Calculated properties

Compound & Space group & Case & Method & Remark & Result & measured \\
\hline
Hf5S8Se2 & P3m1 & Cl substituting for Se (site 1 of 2), 1 in 6 & HSE06+D3(BJ) & doubtful: the moment doesn't fit the electron count, so bands are partly filled on this k-mesh & theoretical widest gap near the Fermi level 0.901 eV; theoretical gap between filled and empty levels 0.000 eV; net spin moment of the cell 0.500 μB; largest spin moment on one atom 0.110 μB & undoped HfS1.6Se0.4 (alloy, P-3m1): band gap 1.73 eV (300 K, optical absorption edge) \\
ZrTa$_{2}$Se$_{6}$ & C2/m & - & r2SCAN+rVV10 & - & colour CIELAB (L*) 68; colour CIELAB (a*) 2; colour CIELAB (b*) 22; colour CIELAB (C*) 22 & - \\
NbTi$_{2}$Ru$_{3}$ & P4/mmm & - & HSE06 hybrid DFT & - & density of states within about 0.2 eV of the Fermi level 0.268 states/eV per atom; shear modulus (Hill average) 116.7 GPa; Young's modulus (Hill average) 302.9 GPa; elastic constant C11 440.6 GPa; elastic constant C12 136.6 GPa; elastic constant C13 167.5 GPa & - \\
CaBeNbN$_{3}$ & P2$_{1}$/m & - & r2SCAN meta-GGA & - & mean Bader charge (Ca) 1.52 e; mean Bader charge (Be) 1.70 e; mean Bader charge (Nb) 2.45 e; mean Bader charge (N) -1.89 e & - \\
C$_{7}$H$_{8}$CuIN$_{2}$O & P$\bar{1}$ & - & r2SCAN+rVV10 & - & field gradient Vzz (Cu) -6.05 ×10²¹ V/m²; field gradient's asymmetry (Cu) 0.14; quadrupole coupling size (Cu) 32.2 MHz; highest NQR line (Cu) 16.1 MHz; field gradient Vzz (O) 20.6 ×10²¹ V/m²; field gradient's asymmetry (O) 0.74 & - \\
AgMnZrS$_{4}$ & Imma & - & r2SCAN meta-GGA & - & field gradient Vzz (Zr) 6.98 ×10²¹ V/m²; field gradient's asymmetry (Zr) 0.10; quadrupole coupling size (Zr) 29.7 MHz; highest NQR line (Zr) 8.90 MHz & - \\
ZnIn$_{2}$SnF$_{6}$ & R$\bar{3}$ & - & r2SCAN shifted to the HSE06 gap & - & theoretical onset above band gap 0.25 eV; onset of direct absorption at 10 per μm 2.94 eV; direct absorption at 589 nm 0.00 per μm; efficiency of an ideal solar cell 0.5 μm thick by direct absorption 5.1 % & - \\
Li$_{2}$NbVTe$_{4}$ & P$\bar{6}$m2 & - & PET-OMat-S (machine-learned potential) & - & shear modulus (Hill average) 32.87 GPa; Young's modulus (Hill average) 78.51 GPa; elastic constant C11 80.42 GPa; elastic constant C12 19.28 GPa; elastic constant C13 26.57 GPa; elastic constant C33 79.51 GPa & - \\
AgAu$_{5}$ & P4/mmm & - & r2SCAN meta-GGA & - & plasma frequency 8.49 eV; rms Fermi velocity 13.5 ×10⁵ m/s; resistivity times mean free path 9.57 ×10⁻¹⁶ Ω m²; lowest plasma frequency 8.02 eV; highest plasma frequency 8.73 eV; resistivity times mean free path along best axis 9.06 ×10⁻¹⁶ Ω m² & - \\
Ca(AsF$_{6}$)$_{2}$ & I$\bar{4}$2d & - & r2SCAN meta-GGA & - & mean Bader charge (Ca) 1.74 e; mean Bader charge (As) 3.27 e; mean Bader charge (F) -0.69 e & - \\
Yb(OH)$_{2}$Cl & Pnma & T/K = 300 & r2SCAN+rVV10 & - & frequency below which heat is carried in 100 nm grains (50%) 77 cm-1 & - \\
Tl$_{3}$BiPu$_{2}$S$_{6}$ & C2/m & - & r2SCAN+rVV10 & - & theoretical least direct gap 0.77 eV; theoretical band gap with spin-orbit coupling 0.33 eV & - \\
ZrMnGa$_{5}$ & P4/mmm & - & r2SCAN meta-GGA & - & nearest neighbours (Mn–Ga) 2.47 Å; nearest neighbours (Ga–Ga) 2.69 Å; nearest neighbours (Zr–Ga) 2.92 Å & - \\
R-3m PtCoO2(01-12) on F-43m TaRuSb(110) & - & - & r2SCAN+rVV10 & this method failed a lab check: work of separation & work of separation 3.04 J/m² & - \\
BaGa(BO3)F2 & P63/m & O on F's site & r2SCAN with HSE06 band edges & - & transition level above valence band (+2/+1) 0.39 eV; transition level below conduction band (+2/+1) 6.82 eV; transition level above valence band (+1/0) 1.63 eV; transition level below conduction band (+1/0) 5.58 eV; transition level above valence band (0/-1) 2.69 eV; transition level below conduction band (0/-1) 4.52 eV & - \\
Ga2GeO5 & Cmcm & Al on Ge's site, in the growth that favours it most & r2SCAN with HSE06 band edges & further charges may be stable & formation energy with Fermi level at valence band top (charge +1) 0.34 eV; formation energy with Fermi level at valence band top (charge -1) 2.82 eV & - \\
MoRhIr$_{6}$ & P$\bar{6}$m2 & - & r2SCAN meta-GGA & metallic, and in good metals electrons carry most of the heat & bulk over shear modulus 2.20; longitudinal sound speed 5.40 km/s; transverse sound speed 2.87 km/s; mean sound speed 3.21 km/s; Debye temperature 394 K; minimum lattice thermal conductivity 1.1 W/(m K) & - \\
Si$_{2}$O$_{3}$(CN$_{2}$) & R32 & - & the Bethe-Salpeter equation for an X-ray absorption spectrum (on r2SCAN's bands) & - & cross-section at the first peak of the N K edge by the Bethe-Salpeter equation 4.37 Mb & - \\
Al$_{4}$C$_{2}$SeS & I$\bar{4}$ & - & r2SCAN meta-GGA & - & elastic constant (C16) 0.2 GPa & - \\
RbLiTeO$_{4}$ & I$\bar{4}$ & - & DFT (PBEsol) & - & lowest optical phonon at the zone centre (negative if imaginary) 85.92 cm⁻¹; mean electronic relative permittivity 2.675; long-wavelength refractive index (mean over directions) 1.635; birefringence (extraordinary less ordinary index) 0.025 & - \\
LiC$_{2}$O$_{2}$ & C2/m & N$_\text{O}$ center, site multiplicity 4, Wyckoff letter h, frac. coords 0 0.26 0.5 & r2SCAN with HSE06 band edges & - & unpaired electrons (charge 0) 1; unpaired electrons (charge -1) 0.00 & - \\
ZnS0.25Se0.75/In0.25Al0.5Ga0.25P on GaAs0.625P0.375(110) & - & - & HSE06 with spin–orbit coupling & this method failed a lab check: barrier for electrons & electron barrier from the first layer into the second 0.058 eV & - \\
TiN & R3m & - & r2SCAN meta-GGA & - & unscreened plasma energy of free electrons 1.80 eV; least unscreened plasma energy over polarisations 1.60 eV; lowest plasmon 13.23 eV; plasmonic quality −ε1/ε2 at 633 nm 0.31; sunlight absorbed by an opaque piece 44 %; daylight through a 10 nm film 34 % & TiN (Fm-3m): plasma energy 7 eV \\
Ge$_{3}$F$_{8}$ & P2$_{1}$/c & - & r2SCAN+rVV10 & - & percent change of axes for 1 percent of volume (a) 0.56; percent change of axes for 1 percent of volume (b) 0.26; percent change of axes for 1 percent of volume (c) 0.27 & - \\
Ca$_{2}$Au$_{3}$Ga$_{4}$Al & P$\bar{4}$m2 & - & r2SCAN meta-GGA & - & quadrupole coupling size (Al) 5.05 MHz; highest NQR line (Al) 1.51 MHz & - \\
LaIr$_{2}$B$_{2}$ & Fddd & - & r2SCAN meta-GGA & - & nearest neighbours (Ir–B) 2.10 Å; nearest neighbours (La–B) 3.04 Å & - \\
GaSn3S7 & R-3 & - & HSE06 hybrid DFT & - & theoretical band gap 0.85 eV & - \\
Mn$_{5}$Co$_{6}$Al & Cmmm & - & DFT (PBEsol) & - & lattice constant a 3.970 Å; lattice constant b 11.91 Å; lattice constant c 5.626 Å; density 8.178 g/cm³; mean distance to the nearest neighbour 2.416 Å & - \\
YAgZn$_{2}$ & Cmcm & - & r2SCAN meta-GGA & - & interband ε2 (3 eV) 9.8; interband ε2 (5 eV) 6.3 & - \\
Y$_{4}$RhBi & P2$_{1}$/m & - & r2SCAN meta-GGA & - & net moment 0.06 μB/atom & - \\
AlNi4Sb & F-43m & - & DFT (PBEsol) & without LO-TO splitting & top optical phonon 392 cm-1 & - \\
Sc6RhSe2 & P-62m & - & r2SCAN meta-GGA & - & mean spins with what they induce (Rh) 0.06 μB & - \\